Calculated properties

N8O16RhAs7F48 [P-1] was studied in r2SCAN+rVV10, where its volume equals 12.0 Å³ per atom.
Within r2SCAN meta-GGA, Tl5Pu4Li [P4/mmm] is found to have a volume of 25.9 Å³ per atom.
Zr2WNbS8 [P3m1] (at p = 1 GPa) was studied in r2SCAN+D3(BJ)-ATM, where its volume equals 20.2 Å³ per atom.
Pd3Sc2Si2 [Pbam] was studied in r2SCAN meta-GGA, where its volume equals 16.1 Å³ per atom.
In experiments on VAuS2 (P63/mmc) at ambient pressure, the volume is 16.49 Å³/atom (diffraction). VAuS2 [R-3m] (at p = 15 GPa) was studied in r2SCAN meta-GGA, where its volume equals 15.1 Å³ per atom.
Within r2SCAN meta-GGA, LiPaPN [P4/nmm] is found to have a volume of 15.7 Å³ per atom.
Experiment gives C8H18N2O4 (C2/m) a volume of 8.38 Å³/atom (298 K, diffraction). Within MACE-MPA-0+D3(BJ) (machine-learned potential), C8H18N2O4 [C2/m] is found to have a volume of 8.5 Å³ per atom.
Within r2SCAN meta-GGA, RhSnSbO6 [P42nm] is found to have a volume of 11.5 Å³ per atom.
MoNb2Ti3B4 [P2/m] was studied in r2SCAN meta-GGA, where its volume equals 11.9 Å³ per atom.
Within r2SCAN+U, VBaSi2O7 [I4/m] is found to have a volume of 13.0 Å³ per atom.
CrAgRb2S4 [Fddd] was studied in r2SCAN+rVV10, where its volume equals 27.2 Å³ per atom.
Experiment gives Li3BN2 (P42/mnm) a volume of 9.45 Å³/atom (diffraction). alpha-Li3BN2 was studied in r2SCAN meta-GGA, where its volume equals 9.3 Å³ per atom.
MgCdGe2O4 [Pmm2] was studied in HSE06+D3, where its volume equals 14.5 Å³ per atom.
MnY3C3 [Cmcm] was studied in r2SCAN meta-GGA, where its volume equals 16.0 Å³ per atom.
Measurements on unstrained NaCl (Fm-3m) find a volume of 22.43 Å³/atom (diffraction). Within DFT (PBEsol), NaCl [R3m] ((11-20) plane strained biaxially by +1.5%) is found to have a volume of 29.5 Å³ per atom.
SrZnTeO5 [C2/c] was studied in PET-OMat-S (machine-learned potential), where its volume equals 14.2 Å³ per atom.